Calculated properties

UPdCaSe3 (space group P21/m, No. 11) by r2SCAN → on-site magnetic moment m_Pd -0.04 μ_B, on-site magnetic moment m_U 2.23 μ_B
Li2PtI6O18 (space group P3, No. 143), Li_i center by r²SCAN with HSE06 band edges (remark: further charges may be stable) → 300 K emission peak width (FWHM) for capture of a VBM hole by the 0 charge state 0.64 eV
Sn2Pb3Cs8S4 (space group P1, No. 1) by r²SCAN+rVV10 → ΔE_f -0.86 eV atom⁻¹
barium metavanadate(110) surface (space group C222, No. 21) by r2SCAN (remark: perhaps lowered by a distortion) → surface formation energy 0.61 J/m2
VSnI4 (space group C2/m, No. 12) by r²SCAN + spin-orbit coupling → spin magnetization 0.16 T
AuCu2Pt (space group P4/mmm, No. 123) by r2SCAN → ρ × λ (worst axis) 10.6 ×10⁻¹⁶ Ω m²
Y12Pd5In (space group Immm) by r2SCAN → real part of the dielectric function at 633 nm -4.0, imaginary part of the relative permittivity at 633 nm 18
Ru (11-20)/ML WSe2 junction by r²SCAN+rVV10 → unrelaxed W_sep 1.452 J/m2, interface distance d 2.272 Å, work function Φ of the contact 4.442 eV, shift of the vacuum level caused by the 2D overlayer -0.131 eV
SrSiTeO6 (space group P312, No. 149), evaluated at temperature T = 600 K by r2SCAN → v_median of heat carriers along the axis of largest κ 2.6 km/s, median heat-carrier lifetime in the most thermally conductive direction 4.9 ps
ordered Ga0.75Al0.25N (space group Pm, No. 6), H_i center, at the defect's most favorable μ limit by r²SCAN with HSE06 band edges → ΔE_f(q = +1) with the Fermi energy at the VBM 0.18 eV, ΔE_f(q = -1) with the Fermi energy at the VBM 5.92 eV
Y2NiZnSi2 (space group Pmm2), at 7.5 GPa by r2SCAN → frequency of the lowest Γ-point optical mode (negative values denote imaginary frequencies) 122.8 cm^-1
Y6CaO6N2 (space group Fm-3m, No. 225) by r²SCAN, for the best-conducting or the mean polarisation → energy of the first plasmon for the polarisation of highest conductivity or averaged over polarisations 2.28 eV
OsKOCl4 (space group C2/m, No. 12) by r²SCAN+rVV10 shifted to the HSE06 gap → n_∞ 2.55, electronic contribution to the dielectric constant 6.48, birefringence Δn at long wavelengths 1.008, refractive-index anisotropy at 589 nm 3.577, photon energy hν at the 1 per micron onset of direct absorption 1.54 eV
ordered GeSe0.75S0.25 (space group Pmn21, No. 31), holes by r²SCAN + spin-orbit coupling (remark: The undoped crystal's own electrons and holes change the coefficient by 10 μV/K or more up to 10¹⁸ per cm³ at 900 K, and the second set's often at heavier doping and lower temperature too. Those values hang on the gap, and on giving electrons and holes the same relaxation time. r2SCAN usually makes a gap too narrow. HSE06 gives these bands a gap of 1.11 eV) → (S²σ/τ)_max at T = 300 K subject to abs(S) ≥ 100 μV/K 18 ×10¹⁰ W/(m K² s)
hexagonal gallium nitride, In_Ga-Zn_Ga by r2SCAN → (0/-1) defect level above the top of the valence band 0.22 eV
Ni2SrAs2 (space group I4/mmm, No. 139), neutral V_Sr center, under strontium-rich conditions by r2SCAN → unrelaxed formation energy E_f 3.45 eV, net magnetic moment change Δμ 0.0 μ_B
Fe3Ge (space group Pm-3m) by r2SCAN → square root of the per-axis mean-square displacement (MSD) of Fe at 298 K 0.070 Å, square root of the per-axis mean-square displacement (MSD) of Ge at 298 K 0.068 Å
orthorhombic silicon diphosphide (space group Pnma, No. 62) by r²SCAN+rVV10 → ΔE_f -0.15 eV atom⁻¹
BAs3N (space group P312, No. 149) by HSE06 → calculated band gap 1.45 eV
ZnSrTlBr5 (space group C2/c, No. 15) by r²SCAN+rVV10 → ΔE_f -1.48 eV atom⁻¹
BiCuS2 (001) [Pnma] on GeTe (100) [Fm-3m] by r²SCAN+rVV10 → interface separation energy 0.38 J/m2, d_min (film–substrate) 2.59 Å
SrPt2Cd3 (space group P6/mmm) by PBEsol → frequency of the lowest Γ-point optical mode (negative values denote imaginary frequencies) 54.20 cm^-1
In(101) on LiGaO2(100) (β-NaFeO2 structure) by r²SCAN+rVV10 → interface spacing 2.36 Å
rubidium tetrachloromanganate(II) (space group I4/mmm, No. 139), (001) facet, Cl-terminated, with Rb beneath, from the bulk band edges by r²SCAN+U+rVV10 → E_vac − E_CBM 0.97 eV
VZnTl2F6 (space group Fm-3m, No. 225) by r²SCAN+U → E above hull 2 meV atom⁻¹, volumetric mass density 7.39 g/cm³, ΔH_f (incl. SOC) -2.444 eV atom⁻¹
ZnCo2Ge(331) surface (space group Fm-3m, No. 225) by r2SCAN → surface formation energy 1.68 J/m2
Ni2La3Si2 (space group Immm, No. 71) by r2SCAN (remark: metallic, and in good metals electrons carry most of the heat) → Pugh's ratio B/G 2.87, compressional wave velocity 4.09 km/s, S-wave velocity V_S 1.99 km/s, average sound velocity 2.24 km/s, characteristic Debye temperature Θ 234 K, lower limit of lattice thermal conductivity 0.55 W/(m·K)
lithium sulfate (space group Cmcm, No. 63) by r2SCAN → modulus of rigidity (G) 34.4 GPa, Young's modulus E 87.1 GPa, lateral contraction ratio ν 0.27, volumetric mass density 2.69 g/cm³, K 61.8 GPa, universal elastic anisotropy index 0.68; vs experiment: Li2SO4 (P21/c): density 2221 kg/m³; Li2SO4 (fcc, Fm-3m): bulk modulus 19.7 GPa (single crystal, 920 K, from elastic constants, Brillouin scattering)
C8H6BrN (space group P-1) by r²SCAN+rVV10 → atomic volume 11.3 Å³ per atom; vs experiment: volume 12.22 Å³/atom (296 K, diffraction)
In9Ir2Ba (space group P6/mmm, No. 191), Ru_Ir center, 1-in-4 replacement by TM → N(E) within ~0.4 eV of E_F 0.243 states/eV per atom
Mg30CoVO32 (space group P4/mmm) by r²SCAN+U → bulk modulus 168 GPa
C18H24N2O10S2 (space group P-1, No. 2) by r²SCAN+rVV10 → ΔE_f -0.47 eV atom⁻¹